Computed values

r2SCAN meta-GGA gives YInW2N6 (C2) (no spin) a formation energy of -0.66 eV/atom.
PET-OMat-S+D3(BJ) (machine-learned potential) gives ordered Ba0.5Sr0.5C2 (Cm, No. 8) (m/n superlattice, m = 1, n = 1) a formation energy of 0.02 eV/atom.
r2SCAN meta-GGA predicts that chalcostibite CuSbS2 (Pnma) has a formation energy of -0.32 eV/atom. As measured, CuSbS2 (Pnma) has a formation enthalpy of -126.9 kJ/mol (powder, 298 K, EMF with a Cu+ solid electrolyte).
r2SCAN meta-GGA gives Mg2 Rh3 V1 (P4/mmm, No. 123) a formation energy of -0.52 eV/atom.
r2SCAN meta-GGA gives InGa4 (Fmmm) a formation energy of 0.12 eV/atom.
r2SCAN meta-GGA predicts that YSc2RhPd2Sn3 (Amm2) has a formation energy of -0.93 eV/atom.
r2SCAN meta-GGA predicts that Y5N4 (C2/m) has a formation energy of -1.72 eV/atom.
r2SCAN meta-GGA gives Al4 Ga2 Zn1 (P21/m, No. 11) a formation energy of 0.12 eV/atom.
PET-OMAD-S (machine-learned potential) predicts that ordered Rb0.5Cs0.5ScSe2 (P-6m2, No. 187) has a formation energy of -1.61 eV/atom.
HSEsol predicts that beta-gallium(III) selenide (Cc, No. 9) has a formation energy of -0.70 eV/atom. Measurements on Ga2Se3 (phase not stated) find a formation enthalpy of -405.85 kJ/mol, or -0.84127 eV/atom (298 K).
HSE06 hybrid DFT predicts that Cs2Zn3S4 (Ibam) has a formation energy of -1.11 eV/atom.
r2SCAN meta-GGA gives Ge1 Ir2 O6 (P2/c, No. 13) a formation energy of -0.91 eV/atom.